MACE-MPA-0+D3(BJ) (machine-learned potential) run on NaLiTaNbSe6 (space group R3) (remark: without LO-TO splitting) finished: highest optical phonon frequency at Γ = 276 cm⁻¹
PBE run on zincblende SiGe, -2.4% biaxial strain in the (001) plane, other dimensions held (remark: without LO-TO splitting) finished: highest optical phonon frequency at Γ = 420 cm⁻¹ [experiment: Si0.5Ge0.5 (diamond-type random alloy, Fd-3m): highest zone-centre phonon = 490 cm⁻¹ (film, 300 K, Raman scattering)]
r2SCAN+rVV10 run on Na3BN2 (space group C2/m) (remark: without LO-TO splitting) finished: highest optical phonon frequency at Γ = 1667 cm⁻¹
PBEsol run on MoV2 (space group Fd-3m) (remark: without LO-TO splitting) finished: highest optical phonon frequency at Γ = 447 cm⁻¹
PBEsol run on WSiAs (space group P4/nmm) (remark: without LO-TO splitting) finished: highest optical phonon frequency at Γ = 454 cm⁻¹
LDA run on zirconium(III) nitride (space group Fm-3m), on the lattice of ZrC (remark: without LO-TO splitting) finished: highest optical phonon frequency at Γ = 438 cm⁻¹
PBE run on Ta2B2O7(C2O4) (space group Cm) (remark: without LO-TO splitting) finished: highest optical phonon frequency at Γ = 1692 cm⁻¹
r²SCAN run on Be7SiN6 (space group Cm) (remark: without LO-TO splitting) finished: highest optical phonon frequency at Γ = 1117 cm⁻¹
PBEsol run on wurtzite cadmium(II) selenide, -3% biaxial strain in the (0001) plane (remark: without LO-TO splitting) finished: highest optical phonon frequency at Γ = 190 cm⁻¹
PET-OMAD-S (machine-learned potential) run on Ir-Cu-Al compound IrCuAl (space group F-43m) (remark: without LO-TO splitting) finished: highest optical phonon frequency at Γ = 277 cm⁻¹
PBE run on indium monoantimonide (space group F-43m), on the lattice of GaSb (remark: without LO-TO splitting) finished: highest optical phonon frequency at Γ = 213 cm⁻¹ [experiment: unstrained InSb (zinc blende, F-43m): highest zone-centre phonon = 180 cm⁻¹ (Raman spectroscopy)]
PBE+D3 run on fluorite-type AuGa2, at 2.5 GPa (remark: without LO-TO splitting) finished: highest optical phonon frequency at Γ = 162 cm⁻¹
MACE-MPA-0 (machine-learned potential) run on fluorite-type CoSi2 (space group Fm-3m) (remark: without LO-TO splitting) finished: highest optical phonon frequency at Γ = 316 cm⁻¹
MACE-MPA-0 (machine-learned potential) run on Ba-Mg compound BaMg4 (space group I4/mmm) (remark: without LO-TO splitting) finished: highest optical phonon frequency at Γ = 214 cm⁻¹
PBEsol run on Ti-Ru-Al compound TiRuAl (space group I4mm) (remark: without LO-TO splitting) finished: highest optical phonon frequency at Γ = 387 cm⁻¹
r2SCAN+rVV10 run on CeNBr (space group P4/nmm) (remark: without LO-TO splitting) finished: highest optical phonon frequency at Γ = 557 cm⁻¹
r2SCAN+rVV10 run on LiAgGe2Te3 (space group R3m) (remark: without LO-TO splitting) finished: highest optical phonon frequency at Γ = 300 cm⁻¹
r2SCAN+rVV10 run on yttrium oxide bromide (space group P4/nmm) (remark: without LO-TO splitting) finished: highest optical phonon frequency at Γ = 546 cm⁻¹
PET-MAD-S 1.6 (machine-learned potential) run on L12 scandium trialuminide, at 2.5 GPa (remark: without LO-TO splitting) finished: highest optical phonon frequency at Γ = 354 cm⁻¹
PET-OMAD-S (machine-learned potential) run on Ru-Pt-Ag-Ga compound RuPtAgGa (space group F-43m) (remark: without LO-TO splitting) finished: highest optical phonon frequency at Γ = 218 cm⁻¹
MEAM (force field) run on B2 PdCu, +2% uniaxial strain along [110] (remark: without LO-TO splitting) finished: highest optical phonon frequency at Γ = 181 cm⁻¹
PBEsol run on In2AlP2Sb (space group I-4m2) (remark: without LO-TO splitting) finished: highest optical phonon frequency at Γ = 379 cm⁻¹
MACE-MPA-0 (machine-learned potential) run on As2Sn2O7 (space group Fd-3m) (remark: without LO-TO splitting) finished: highest optical phonon frequency at Γ = 732 cm⁻¹
r²SCAN run on PtCuAl3 (space group P3m1) (remark: without LO-TO splitting) finished: highest optical phonon frequency at Γ = 377 cm⁻¹